First-principles data

Compound  Symmetry  Case  Theory  Remark  Result  experiment
ScV3Ru4  P4/mmm  -  r2SCAN  -  bulk modulus 213 GPa  -
Mn1 Ni1 O7 P2  C2  -  r²SCAN+U and HSE06  -  maximum polar-mode LO frequency ω_LO 1219 1/cm  -
Ba3HfRu2O9  P63/mmc  99Ru Mössbauer spectrum  r2SCAN  -  Ru Mössbauer isomer shift with respect to ruthenium metal -0.26 mm/s; eQV_zz(Ru) 0.78 mm/s; principal component of the electric field gradient at the ruthenium site 10.0 ×10²¹ V/m²; asymmetry parameter η of the Ru EFG tensor 0.03  -
Dy3 Ga5  Pnma  -  r2SCAN  -  first-neighbor distance r(Ga–Ga) 2.60 Å; nearest-neighbour Dy–Ga distance 2.84 Å  -
4H-SiC(000-1) contacted by Ni3Sn4  -  -  r2SCAN  -  γ_int 1.57 J m⁻²  -
In1 Y2 Zn1  P4/mmm  -  r2SCAN  -  principal component of the electric field gradient at the yttrium site 0.72 ×10²¹ V/m²; asymmetry parameter η of the Y EFG tensor 0.00; principal component of the electric field gradient at the zinc site 2.63 ×10²¹ V/m²; asymmetry parameter η of the Zn EFG tensor 0.00; abs(C_Q) for Zn 7.77 MHz; Zn NQR frequency ν_NQR (highest line) 2.33 MHz  -
Cd1 S4 Zn1  P21/c  -  HSE06  -  calculated E_g 2.44 eV  -
Fr3 Mn2 O8  R-3m  -  r²SCAN+U  -  principal component of the electric field gradient at the manganese site 5.20 ×10²¹ V/m²; asymmetry parameter η of the Mn EFG tensor 0.03; abs(C_Q) for Mn 41.5 MHz; Mn NQR frequency ν_NQR (highest line) 12.4 MHz  -
NiTa2O6  Pbcn  -  r²SCAN+U  -  average electron effective mass 3.00 mₑ  -
Au1 Co1 S2  P63/mmc  -  r²SCAN + spin-orbit coupling  The undoped crystal's own electrons and holes change the coefficient by 10 μV/K or more up to 10¹⁹ per cm³ at 600 K and up to 10²⁰ at 900 K, and the second set's often at heavier doping and lower temperature too. Those values, of which some even have their sign reversed, hang on the gap, and on giving electrons and holes the same relaxation time. r2SCAN usually makes a gap too narrow. HSE06 gives these bands a gap of 1.17 eV  σ_a/τ (undoped, 300 K) 0.00044 ×10¹⁸ per Ω m s; σ_a/τ (undoped, 600 K) 0.098 ×10¹⁸ per Ω m s; σ_a/τ (undoped, 900 K) 0.79 ×10¹⁸ per Ω m s; intrinsic electrical conductivity in the c direction divided by the relaxation time at room temperature 0.0011 ×10¹⁸ per Ω m s; intrinsic electrical conductivity in the c direction divided by the relaxation time at 600 K 0.25 ×10¹⁸ per Ω m s; intrinsic electrical conductivity in the c direction divided by the relaxation time at 900 K 1.9 ×10¹⁸ per Ω m s  -
Ga1 In3 Sb4  I-42m  -  r²SCAN+rVV10 shifted to the HSE06 gap  -  n(0) 3.80; ε_∞ 14.4; refractive index n (λ = 589 nm) 4.50; long-wavelength Δn 0.013; birefringence Δn at 589 nm 0.004; absorption threshold for vertical transitions at α = 1 μm⁻¹ 0.53 eV  -
LaPt0.5Ru1.5  Fd-3m  random mixed crystal  r2SCAN  -  E_mix -38.1 meV atom⁻¹; regular solution parameter Ω -0.305 eV per shared site; density 11.2 g cm⁻³; (V − V_Vegard)/V_Vegard 0.0 %  -
Ge1 Pd2 Sb1  Pmc21  -  r2SCAN  -  plasma frequency ω_p 5.70 eV; square root of the mean-square Fermi velocity 7.63 ×10⁵ m/s; bulk resistivity × electron mean free path 12.2 ×10⁻¹⁶ Ω m²; minimum plasma frequency 4.85 eV; largest principal plasma frequency 6.42 eV; electrical resistivity times electron mean free path (ρ·λ) for transport along the best axis 9.66 ×10⁻¹⁶ Ω m²  -
Ba1 Na2 S2  P-3m1  -  PBEsol  -  lowest Γ-point phonon frequency excluding acoustic modes (imaginary reported as negative) 104.3 1/cm; direction-averaged lattice contribution to the thermal conductivity at room temperature 2.812 W/mK; basal-plane (⊥ c) lattice thermal conductivity at room temperature 3.031 W/mK; κ_L along the c axis at room temperature 2.375 W/mK; average lattice thermal conductivity of the isotopically pure crystal at room temperature 2.818 W/mK; mean high-frequency relative permittivity 4.175  -
CsTa4S8  R-3m  -  r²SCAN+rVV10  -  width of the hyperbolic region 0.91 eV; average imaginary part of the interband relative permittivity (800–2500 nm) 5.1  -
LiAsO3  C2/c  (010) surface, ending in Li over half a plane of O and Li  r2SCAN  -  tensile surface stress τ averaged over in-plane directions 0.6 N/m  -
Sc2 Te3  P21/m  -  r2SCAN  -  volume 30.7 Å³ per atom  Sc2 Te3 (Fddd): volume = 29.41 Å³/atom (298 K, diffraction)
Pd2 Rh2 Sb4 Sr3  P-3m1  -  r²SCAN+rVV10  -  C_abs/V of a small sphere in water (400–700 nm) 28 μm²/μm³; C_abs/V of a small sphere in water (700–1350 nm) 8.3 μm²/μm³  -
Li4SnP6O18  P1  -  r2SCAN  -  energy above hull (E_hull) 34 meV atom⁻¹; atomisation energy per atom 5.12 eV atom⁻¹; density 3.03 g cm⁻³; spin-orbit-corrected formation energy per atom -2.323 eV atom⁻¹  -
Mo8 V1 W3  Immm  -  r2SCAN  -  orbital-resolved DOS at E_F for V 3d (eV⁻¹ per V atom) 0.66; orbital-resolved DOS at E_F for W 5d (eV⁻¹ per W atom) 0.36; orbital-resolved DOS at E_F for Mo 4d (eV⁻¹ per Mo atom) 0.41  -
Ge/GaAs0.25P0.625Sb0.125 on GaAs(110)  -  -  HSE06 + spin-orbit coupling  this method failed a lab check: barrier for electrons  conduction band offset E_c(second layer) − E_c(first layer) 0.249 eV  -
Y4MgRu2Zn  R-3m  -  r2SCAN  -  unscreened Drude plasma energy 4.07 eV; minimum unscreened plasma energy over polarizations 3.95 eV; lowest plasmon excitation energy 12.49 eV; total solar absorptance of an opaque surface 46 %; daylight transmittance of a 10 nm film 27 %; width of the hyperbolic region 0.00 eV  -
RbNaAuAs  P21/m  -  r²SCAN+rVV10 shifted to the HSE06 gap  -  n(0) 2.96; ε_∞ 8.77; refractive index n (λ = 589 nm) 3.13; long-wavelength Δn 1.064; birefringence Δn at 589 nm 0.976; absorption threshold for vertical transitions at α = 1 μm⁻¹ 1.40 eV  -
Ca1 Cr1 O4  I41/a  -  r2SCAN  -  self-trapped electron level depth 1.35 eV; electron self-trapping energy 0.53 eV  -